formula	symmetry	system	functional	remark	result	expt.
monoclinic Pd<sub>3</sub>Se<sub>3</sub>Te	Cm	-	HISS	-	theoretical band-gap energy 0.00 eV	-
Rb3HgF6	P21/c	-	r2SCAN shifted to the HSE06 gap	-	refractive index along the b axis at 589 nm 1.60; refractive index n at 589 nm for polarisation normal to (100) 1.65; index of refraction for c-polarized light (589 nm) 1.71	-
zinc-blende InP	-	germanium atom occupying a phosphorus lattice site	r2SCAN+rVV10 with HSE06 band edges	further charges may be stable	(-/0) level relative to the valence band maximum 0.24 eV; (-/0) level's depth below the conduction band minimum 1.17 eV	InP (zincblende, F-43m): defect level above the valence band = 210 meV (for Ge, deep acceptor)
monoclinic Mo<sub>2</sub>NiP<sub>3</sub>	C2/m	-	r2SCAN meta-GGA	-	E<sub>form</sub> -0.58 eV per atom	-
orthorhombic Al<sub>5</sub>CuSc<sub>6</sub>	Cmmm	-	r2SCAN meta-GGA	-	partial DOS of Sc 3d states at E<sub>F</sub> per eV and Sc atom 0.73; partial DOS of Cu 3d states at E<sub>F</sub> per eV and Cu atom 0.24; partial DOS of Al 3p states at E<sub>F</sub> per eV and Al atom 0.18	-
rhombohedral Ga<sub>2</sub>MgO<sub>6</sub>Sn	R3	holes in the valence band	HSE06 + spin-orbit coupling	-	S (300 K, doping 1e+18 cm⁻³) 730 μV K⁻¹; S (300 K, doping 1e+19 cm⁻³) 532 μV K⁻¹; S (300 K, doping 1e+20 cm⁻³) 336 μV K⁻¹; S (300 K, doping 1e+21 cm⁻³) 154 μV K⁻¹	-
monoclinic BaCa<sub>5</sub>Te<sub>6</sub>	C2/m	for T = 600 K	r2SCAN+rVV10	-	cubic-to-harmonic force ratio in percent at classical thermal displacements 28; percentage contribution of four-phonon processes to the scattering of heat-carrying phonons 14; coherence contribution to lattice thermal conductivity in percent 11	-
TiGe2 on InAs(110)	-	-	r2SCAN with HSE06 band edges	this method failed a lab check: a barrier's change between two contacts on one III–V crystal; this method failed a lab check: a barrier's change between two nitrides or other such compounds on Si or Ge	Schottky barrier height for electrons -0.58 eV; Schottky barrier height for holes 0.83 eV	-
LaMo6Te8	R-3	-	r2SCAN meta-GGA	-	density ρ 7.49 g/cm³; energy above the convex hull of competing phases 33 meV atom⁻¹; atomization energy per atom 4.23 eV per atom; N(E<sub>F</sub>) 0.66 per eV per atom	-
Cu2Ti0.75La0.25In	Fm-3m	random alloy	r2SCAN meta-GGA	-	heat of mixing 36.2 meV atom⁻¹; Ω (regular solution model) 0.773 eV per shared site; density ρ 8.03 g/cm³; relative volume of mixing ΔV<sub>mix</sub>/V<sub>Vegard</sub> 0.5 %	-
monoclinic Cr<sub>2</sub>O<sub>7</sub>Zn<sub>2</sub>	C2/c	-	r2SCAN+U	-	net spin moment 0.18 μB per atom	-
orthorhombic GeMnMo	Pnma	double counting: fixed, bands: pbesol, kelvin: 600	PBEsol+DMFT at 600 K with a fixed double counting, paramagnetic	-	DMFT spectral gap in the paramagnetic state 0.0 eV; max. long-lived local moment m<sub>z</sub> (DMFT, PM phase) 2.55 μ_B; largest unscreened (instantaneous) local moment along one axis within DMFT 2.99 μ_B	-
triclinic K<sub>2</sub>SSb<sub>2</sub>Se<sub>3</sub>	P1	-	GAM	-	K<sub>0</sub> 12 GPa	-
orthorhombic CoIrSi<sub>4</sub>Y<sub>2</sub>	Amm2	-	r2SCAN meta-GGA	-	lightness (L*) 73; redness (a*) 3; CIE b* 4; C* value in CIELAB color space 5	-
orthorhombic InLiS<sub>4</sub>Te	Imma	-	r2SCAN meta-GGA	-	electron effective mass m* 0.30 mₑ	-
ScSe2	C2/m	holes	HSE06 + spin-orbit coupling	-	maximum PF/τ at 300 K 4.8 ×10¹⁰ W/(m K² s); maximum PF/τ at 600 K 17 ×10¹⁰ W/(m K² s); maximum PF/τ at 900 K 35 ×10¹⁰ W/(m K² s)	-
monoclinic PS<sub>2</sub>Sc<sub>6</sub>Te<sub>3</sub>	C2/m	-	r2SCAN meta-GGA	-	5p-projected electron count per Te site in the occupied bands 4.7; centroid of the occupied Te 5p PDOS (E<sub>F</sub> = 0) -3.90 eV; 3p-projected electron count per S site in the occupied bands 4.8; centroid of the occupied S 3p PDOS (E<sub>F</sub> = 0) -5.57 eV	-
rhombohedral Ag<sub>2</sub>Ca<sub>2</sub>Ga<sub>7</sub>La	R-3m	cell parameters taken from Ca<sub>2</sub>LaAg<sub>2</sub>Al<sub>7</sub>	r2SCAN meta-GGA	-	density of states N(E) averaged over approximately E<sub>F</sub> ± 0.4 eV 0.356 states/eV per atom	-
monoclinic GeN<sub>2</sub>OPb	Cm	-	DFT (PBEsol)	-	minimum optical phonon frequency ω<sub>min</sub> at the Γ point (imaginary modes negative) 86.39 1/cm	-
monoclinic HfOZr	P2<sub>1</sub>/c	-	r2SCAN meta-GGA	-	E<sub>form</sub> -1.94 eV per atom	-
tetragonal P<sub>2</sub>Ru<sub>2</sub>Ta<sub>3</sub>	I4/mmm	without spin polarization	r2SCAN meta-GGA	-	E<sub>form</sub> -0.51 eV per atom	-
β-N<sub>4</sub>Si<sub>3</sub>	-	oxygen interstitial paired with silicon on the nitrogen site	HSE06 hybrid DFT	Si_N–O_i can rearrange into a lower defect	binding energy (energy cost of separating the pair) for neutral pair from neutral constituents 4.14 eV	-
Td-WTe<sub>2</sub>–InSe monolayer interface	-	-	r2SCAN+rVV10 with HSE06 band edges	this method failed a lab check: a barrier's change between two contacts, against spectra	Schottky barrier height for electrons 0.579 eV; Schottky barrier height for holes 1.833 eV	-
rhombohedral Mn<sub>2</sub>Se<sub>3</sub>	R-3m	-	r2SCAN+rVV10	-	imaginary dielectric function ε<sub>2</sub> (interband only) at 3 eV 6.0; imaginary dielectric function ε<sub>2</sub> (interband only) at 5 eV 5.3	-
trirutile O<sub>6</sub>Ta<sub>2</sub>V	-	neutral vacancy on the oxygen sublattice, Wyckoff 4f, x = 0.31, y = 0.31, z = 0, oxygen-rich growth conditions	r2SCAN+U	-	change in net magnetic moment 0.0 μ_B	-
monoclinic Cs<sub>2</sub>HfLi<sub>2</sub>S<sub>4</sub>	C2/m	-	HSE06 hybrid DFT	-	theoretical band-gap energy 2.47 eV	-
tetragonal Te<sub>2</sub>V<sub>3</sub>	I4/mmm	-	r2SCAN+rVV10	-	1D u<sub>rms</sub>(V) at 298 K 0.090 Å; 1D u<sub>rms</sub>(Te) at 298 K 0.092 Å	-
C10H9AgF3N3O3S	P-1	-	r2SCAN+rVV10	-	nearest-neighbour C–H distance 1.08 Å; nearest-neighbour C–N distance 1.15 Å; nearest-neighbour C–F distance 1.34 Å; nearest-neighbour O–S distance 1.45 Å; nearest-neighbour Ag–N distance 2.16 Å	-
FeB-type LaSi	Pnma	-	HSE06 hybrid DFT	-	cell volume per atom 25.6 Å³ per atom	volume = 25.16 Å³/atom (diffraction)
rhombohedral BiCaF<sub>6</sub>	R-3	-	r2SCAN meta-GGA	-	1D u<sub>rms</sub>(Ca) at 298 K 0.122 Å; 1D u<sub>rms</sub>(Bi) at 298 K 0.116 Å; 1D u<sub>rms</sub>(F) at 298 K 0.177 Å	-
Li2CrO4·2H2O	P212121	-	r2SCAN meta-GGA	-	K<sub>0</sub> 38 GPa	-
rhombohedral AlBiCa<sub>2</sub>O<sub>6</sub>	R3	-	DFT (PBEsol)	-	E<sub>form</sub> -2.38 eV per atom	-